Computed values

Ti3WIr2 (space group Cmmm) by r2SCAN meta-GGA -> modulus of rigidity (G) 106 GPa, elastic modulus 276 GPa, Poisson's ratio ν 0.30, D_calc 13.1 g/cm3, bulk modulus under hydrostatic loading 233 GPa, elastic anisotropy (universal index) 0.12
Cu2 Ge1 S6 Sb2 (space group P4̄2c, #112) by optB86b-vdW -> E_f -0.3 eV per atom
cobalt indium chromium sulfide (CoInCrS₃) (space group P2₁/m, #11) by r2SCAN meta-GGA -> mean on-site force constant Φ_ii of Co 153 N/m, mean on-site force constant Φ_ii of In 17 N/m, mean on-site force constant Φ_ii of Cr 158 N/m, mean on-site force constant Φ_ii of S 125 N/m
Cu3 Nb1 S2 Se2 (space group Cmm2, #35), free holes by r²SCAN + spin-orbit coupling -> maximum power factor per unit relaxation time (PF/τ) at room temperature 13 ×10¹⁰ W/(m K² s), maximum power factor per unit relaxation time (PF/τ) at 600 K 36 ×10¹⁰ W/(m K² s), maximum power factor per unit relaxation time (PF/τ) at 900 K 52 ×10¹⁰ W/(m K² s)
Rh-Co-Ni compound Rh₂Co₃Ni (space group C2/m, #12) by SevenNet-l3i5 (machine-learned potential) -> B_0 223 GPa
CsCeCr2O8 (space group C2/m) by r²SCAN+U shifted to the HSE06 gap -> calculated offset of the absorption onset above the band gap 0.15 eV, direct absorption onset at α = 10 μm⁻¹ 4.95 eV, 589 nm absorption coefficient due to k-conserving transitions 1.1 per μm, ideal PCE at 0.5 μm absorber thickness (direct transitions only) 5.7 %
orthorhombic PtF₄(010) with a triclinic HfZrO₄(110) [baddeleyite (110)] overlayer by r²SCAN+rVV10 -> work of separation per unit area 1.12 J/m2, shortest interatomic distance across the interface 1.96 Å, interfacial dipole shift -3.91 eV
Hf-Zn-Al compound Hf₆Zn₅Al (space group Immm, #71) by r2SCAN meta-GGA -> plasma energy 3.09 eV, r.m.s. Fermi speed 3.98 ×10⁵ m/s, bulk resistivity × electron mean free path 22.1 ×10⁻¹⁶ Ω m², lowest plasma frequency ω_p 3.04 eV, ħω_p (max) 3.16 eV, product of resistivity and electron mean free path along the most favourable axis 21.7 ×10⁻¹⁶ Ω m²
rubidium barium arsenide (RbBaAs) (space group P6̄2m, #189) by MS-B86bl -> E_f -0.6 eV per atom
HgSe (space group P42/mnm) by r²SCAN+rVV10 -> shortest Hg–Se distance 2.62 Å
AgMg2AlTe4 (space group I-42m), temperature: 300, mass of: Al, mass: 107.9 by Boltzmann equation in r²SCAN+rVV10, with Al's mass set to 107.9 -> average lattice thermal conductivity at room temperature (BTE, r2SCAN) with the atomic mass of one element changed 2.66 W m-1 K-1, lattice thermal conductivity along the most conductive direction at room temperature (BTE, r2SCAN, atomic mass of one element changed) 2.69 W m-1 K-1, r2SCAN BTE phonon thermal conductivity κ_ph in the direction of poorest heat conduction at room temperature, with one element assigned a different mass 2.59 W m-1 K-1, lattice thermal conductivity anisotropy κ_max/κ_min at room temperature with one element's mass changed (BTE, r2SCAN) 1.04, κ_lat (avg., isotopically pure, 300 K, r2SCAN-BTE, mass of one element modified) 2.69 W m-1 K-1, mean fractional linewidth ⟨Γ/ω⟩ at room temperature from the phonon BTE (r2SCAN, one element assigned a different mass) 1.53 %
strontium titanium ruthenium oxide (Sr₂TiRuO₆) (space group P4/mmm, #123) by r2SCAN meta-GGA -> E_f -2.8 eV per atom
nickel indium bismuth antimonide (Ni₆In₂BiSb) (space group P6̄m2, #187) by DFT (PBEsol) -> density of states N(E) averaged over approximately E_F ± 0.2 eV 0.604 states/eV per atom
Cu₀.₇₆₇Ag₀.₂₃₃AlO₂ (space group R3̄m, #166), disordered solid solution by r2SCAN meta-GGA -> average Ag–O nearest-neighbor distance 2.03 Å, average Cu–O nearest-neighbor distance 1.89 Å
HfSe1.125S1.875 (space group P21/m), random alloy by r²SCAN+rVV10 -> E_f -1.3 eV per atom
TiC₂N₆H₁₂F₆ (space group C2/m, #12) by HSE06 hybrid DFT -> calculated E_gap 4.4 eV
lead titanium oxide (PbTiO₃) (space group R3̄, #148) by r2SCAN meta-GGA -> atomic volume 16 A^3/atom; vs observed: PbTiO3 (P4mm): volume 12.63 Å³/atom (diffraction)
niobium cobalt telluride (NbCoTe₂) (space group P3m1, #156), atomically thin sheet, 2 layers by DFT-LDA (remark: doubtful) -> work function φ 5.0 eV
CsOH·3H2O (space group P21/c), Cs vacancy by r²SCAN+rVV10 with HSE06 band edges (remark: further charges may be stable) -> ZPL energy for electron capture by the 0 charge state 4.12 eV, structural relaxation energy after a defect of charge 0 captures an electron 2.32 eV, ⟨ħω⟩ (e⁻ capture, initial q = 0) 122 meV, classical barrier for electron capture by multiphonon emission at a center of charge 0 0.35 eV, luminescence peak if a centre of charge 0 captures an electron radiatively 1.80 eV, emission FWHM at room temperature for electron capture in charge state 0 1.26 eV
magnesium tantalum boride (MgTa₂B₆) (space group P6/mmm, #191) by r2SCAN meta-GGA -> intensity reflection coefficient at 450 nm 52 %, intensity reflection coefficient at 550 nm 56 %, intensity reflection coefficient at 633 nm 56 %, intensity reflection coefficient at 650 nm 56 %
As2 O8 Sr3 (space group R3̄m, #166) by DD-r²SCANH with spin-orbit coupling -> DD-r²SCANH E_g(min. direct) − E_g(fundamental) 0.05 eV
Y-Mg-Fe compound Y₂MgFe₂ (space group Cmmm, #65) by r2SCAN meta-GGA -> shortest Fe–Fe bond length 2.41 Å, shortest Y–Fe distance 2.94 Å, shortest Mg–Fe distance 2.99 Å
Ag1 Br1 Cl6 Mo1 (space group P1, #1) by r²SCAN+rVV10 -> number of 4d electrons per silver atom in filled states 9.7, Ag 4d-band center vs. VBM (occupied states) -2.57 eV, number of 4d electrons per molybdenum atom in filled states 4.5, number of 4p electrons per bromine atom in filled states 5.4, Br 4p-band center vs. VBM (occupied states) -1.09 eV, number of 3p electrons per chlorine atom in filled states 5.2
Mo1 S3 Se1 V1 (space group Cm, #8) by HSE06+D3(BJ) -> total magnetic moment per atom 0.2 Bohr magnetons per atom